Computed values

We ran r2SCAN+U+rVV10 on Cr2LiCs3Br9 in P-3m1, no. 164 and found that its electron eff. mass (ab plane) is 0.48 mₑ and its c-axis electron effective mass is 0.66 mₑ.
We ran r2SCAN+rVV10 on CsRbAuAs in P21/m and found that its electron effective mass along the b axis is 0.26 mₑ, its electron effective mass at 9° from the a axis is 0.45 mₑ and its electron mass 9° off the ab-plane normal is 0.57 mₑ.
When Rb5P4 in C2/m, no. 12 is calculated with r2SCAN+rVV10, the effective mass of electrons at an angle of 10° to the crystallographic c axis is 1.2 mₑ, the electron effective mass along the b axis is 1.6 mₑ and the mn* at 10° to the bc-plane normal is 4.1 mₑ.
When Fr2Na3Br5 in C2/m is calculated with r2SCAN+rVV10, the electron effective mass along the b axis is 0.33 mₑ and the effective electron mass m*e (⊥ to that direction) is 0.34 mₑ.
When SbOF (antimony(III) oxide fluoride) in P21/m, no. 11 is calculated with r2SCAN+rVV10, the electron m* (∥ a) is 0.49 mₑ, the electron effective mass perpendicular to the ab plane is 2.5 mₑ and the electron effective mass along the b axis is 4.0 mₑ.
We ran r2SCAN+U+rVV10 on NiS2O8 in C2/m, no. 12 and found that its electron effective mass me* at 23° to [101] is 5.0 mₑ, its electron effective mass me* at 15° to [10−1] is 18 mₑ and its electron effective mass along the b axis is 28 mₑ.
When CaNi2As2O8 in R-3, no. 148 is calculated with r2SCAN+U, the electron eff. mass (ab plane) is 0.39 mₑ and the c-axis electron effective mass is 0.46 mₑ.
We ran r2SCAN+rVV10 on Ba8Bi4H2O in I4/mmm and found that its electron eff. mass (ab plane) is 0.19 mₑ and its c-axis electron effective mass is 2.1 mₑ.
When Ca2SbBr in C2/c, no. 15 is calculated with r2SCAN+rVV10, the electron mass 11° off the ab-plane normal is 0.39 mₑ, the electron effective mass along the b axis is 0.44 mₑ and the electron effective mass at 11° from the a axis is 0.47 mₑ.
When Mn4(C2O4)(PO4)2·2H2O in P21/c, no. 14 is calculated with r2SCAN+U+rVV10, the c-axis electron effective mass is 28 mₑ.
We ran r2SCAN+rVV10 on C16H13NO5 in P-1 and found that its electron effective mass along [1−11] is 2.2 mₑ, its electron effective mass me* at 16° to [11−1] is 7.9 mₑ and its electron effective mass me* at 19° to [011] is 27 mₑ.
In the lab, CuInS2 (I-42d) shows an electron mass of 0.16 m_e. We ran DFT (r2SCAN) on CuInS2 (copper indium disulfide) in Pna21, no. 33 and found that its c-axis electron effective mass is 0.098 mₑ, its electron effective mass along the b axis is 0.11 mₑ and its electron m* (∥ a) is 0.11 mₑ.
When In2CuS3Cl in R-3m, no. 166 is calculated with DFT (r2SCAN), the electron eff. mass (ab plane) is 0.21 mₑ and the c-axis electron effective mass is 0.35 mₑ.
When HgLiAsCl6 in C2, no. 5 is calculated with r2SCAN+rVV10, the electron effective mass me* at 4° to [101] is 0.36 mₑ, the electron effective mass me* at 2° to [10−1] is 0.82 mₑ and the electron effective mass along the b axis is 1.1 mₑ.
When Co2La10Cs2I17 in C2/m, no. 12 is calculated with r2SCAN+rVV10, the electron effective mass along [10−1] is 2.0 mₑ, the electron effective mass me* at 19° to [101] is 2.7 mₑ and the electron effective mass along the b axis is 2.9 mₑ.
When ReTlNa2Cl8 in P2/m, no. 10 is calculated with r2SCAN+rVV10, the electron effective mass along [101] is 0.17 mₑ and the electron effective mass along the b axis is 1.4 mₑ.
We ran r2SCAN+rVV10 on C14H12BrF3O2 in P21 and found that its electron effective mass along the b axis is 3.9 mₑ and its effective mass of electrons at an angle of 3° to the crystallographic c axis is 6.7 mₑ.
We ran DFT (r2SCAN) on NpLi4S5 in I4/m, no. 87 and found that its electron eff. mass (ab plane) is 7.2 mₑ and its c-axis electron effective mass is 1.4 mₑ.
We ran r2SCAN+U on Na2Ni(SeO4)2·2H2O in P-1, no. 2 and found that its electron effective mass at 8° from the a axis is 0.54 mₑ, its me* at 8° from the (010) plane normal is 0.58 mₑ and its effective mass of electrons at an angle of 11° to the crystallographic c axis is 0.62 mₑ.
We ran r2SCAN+rVV10 on Na2PdCl6 in R-3 and found that its electron eff. mass (ab plane) is 2.7 mₑ and its c-axis electron effective mass is 1.5 mₑ.
When SnBiAcO6 in P-31c, no. 163 is calculated with DFT (r2SCAN), the electron eff. mass (ab plane) is 0.46 mₑ and the c-axis electron effective mass is 0.59 mₑ.
When CrNaGeSe3 in P21/m, no. 11 is calculated with r2SCAN+rVV10, the electron effective mass along the b axis is 0.60 mₑ, the effective mass of electrons at an angle of 4° to the crystallographic c axis is 0.83 mₑ and the mn* at 4° to the bc-plane normal is 3.8 mₑ.
We ran r2SCAN+rVV10 on TaOBr3 in C2/m and found that its effective mass of electrons at an angle of 12° to the crystallographic c axis is 3.2 mₑ, its electron effective mass along the b axis is 4.7 mₑ and its mn* at 12° to the bc-plane normal is 8.4 mₑ.
When C14H18I2N2P2 in P21, no. 4 is calculated with r2SCAN+rVV10, the electron effective mass along the b axis is 3.2 mₑ.